First-principles data

[r²SCAN] La₂Hf₂N₇ (space group C2/m, no. 12): largest atom-resolved magnetic moment = 0.30 Bohr magnetons, μ_0M_s = 0.00 T, min(E_non-FM) − E_FM = -11.7 meV per magnetic atom
[r²SCAN] MnV2O6 (space group I4/mmm): largest atom-resolved magnetic moment = 3.81 Bohr magnetons, μ_0M_s = 0.00 T, min(E_non-FM) − E_FM = -10 meV per magnetic atom
[r2SCAN+rVV10] Hg3CrS2F6 (space group P-3m1) (remark: the magnetic order is undecided): largest atom-resolved magnetic moment = 1.61 Bohr magnetons, μ_0M_s = 0.11 T, min(E_non-FM) − E_FM = 0.0 meV per magnetic atom
[r2SCAN+rVV10] Mn₇Cu₂Bi₆Sb₂ (space group P3̄m1, no. 164): largest atom-resolved magnetic moment = 4.04 Bohr magnetons, μ_0M_s = 0.83 T, unsigned degree of spin polarisation at E_F = 52 %, min(E_non-FM) − E_FM = 79 meV per magnetic atom
[r2SCAN+U] KBaCrF₆ (space group F4̄3m, no. 216) (remark: the magnetic order is undecided): largest atom-resolved magnetic moment = 2.38 Bohr magnetons, μ_0M_s = 0.00 T, min(E_non-FM) − E_FM = 0.0 meV per magnetic atom
[r2SCAN+rVV10] NaFeF3 (space group Cmcm): largest atom-resolved magnetic moment = 3.43 Bohr magnetons, μ_0M_s = 0.00 T, min(E_non-FM) − E_FM = -16 meV per magnetic atom; vs lab value: NaFeF3 (Pnma): ordered moment 4.25 μB (for Fe, at 2 K, by neutron diffraction, on a powder)
[GGA-PBE] Ta₄Ir₇Si₆ (space group Im3̄m, no. 229): largest atom-resolved magnetic moment = 0.29 Bohr magnetons, μ_0M_s = 0.10 T, unsigned degree of spin polarisation at E_F = 50 %, min(E_non-FM) − E_FM = 4.2 meV per magnetic atom
[r²SCAN] CsW₈O₂₄ (space group P4̄m2, no. 115): largest atom-resolved magnetic moment = 0.08 Bohr magnetons, μ_0M_s = 0.02 T, unsigned degree of spin polarisation at E_F = 78 %, min(E_non-FM) − E_FM = 6.3 meV per magnetic atom
[r2SCANh] Cu₂(PO₄)F (space group Fddd, no. 70): largest atom-resolved magnetic moment = 0.77 Bohr magnetons, μ_0M_s = 0.00 T, min(E_non-FM) − E_FM = -5 meV per magnetic atom
[DFT-LDA] Co₂B (space group I4/mcm, no. 140): largest atom-resolved magnetic moment = 0.78 Bohr magnetons, μ_0M_s = 0.73 T, unsigned degree of spin polarisation at E_F = 45 %, min(E_non-FM) − E_FM = 34 meV per magnetic atom; vs lab value: ordered moment 0.764 μB (for Co, saturation magnetization), saturation moment per atom 0.507 μB (Al2Cu type, bulk magnetic measurements)
[r2SCAN+rVV10] MnICl (space group Pmmn): largest atom-resolved magnetic moment = 4.37 Bohr magnetons, μ_0M_s = 0.00 T, min(E_non-FM) − E_FM = -34 meV per magnetic atom
[r2SCAN+U] Sr₂Co₂O₅ (space group Pm, no. 6): largest atom-resolved magnetic moment = 2.92 Bohr magnetons, μ_0M_s = 0.00 T, unsigned degree of spin polarisation at E_F = 76 %, min(E_non-FM) − E_FM = -38 meV per magnetic atom; vs lab value: SrCoO2.5 (Ima2): ordered moment 3.12 μB (for Co, give or take 0.13, the larger of two, on the octahedral site, at 10 K, by neutron diffraction, on a powder)
[r²SCAN] Mn₂ZrN₄ (space group Fd3̄m, no. 227): largest atom-resolved magnetic moment = 2.70 Bohr magnetons, μ_0M_s = 0.92 T, min(E_non-FM) − E_FM = 3 meV per magnetic atom
[r²SCAN] UPtB₄ (space group Cmmm, no. 65): largest atom-resolved magnetic moment = 1.79 Bohr magnetons, μ_0M_s = 0.00 T, unsigned degree of spin polarisation at E_F = 0.0 %, min(E_non-FM) − E_FM = -13 meV per magnetic atom
[r²SCAN] Ca₃CoNi₇Cu (space group Cm, no. 8): largest atom-resolved magnetic moment = 1.78 Bohr magnetons, μ_0M_s = 0.27 T, unsigned degree of spin polarisation at E_F = 46 %, min(E_non-FM) − E_FM = 16 meV per magnetic atom
[r²SCAN] ThMnNiGe₂ (space group I4̄m2, no. 119): largest atom-resolved magnetic moment = 3.52 Bohr magnetons, μ_0M_s = 0.53 T, unsigned degree of spin polarisation at E_F = 39 %, min(E_non-FM) − E_FM = 91.1 meV per magnetic atom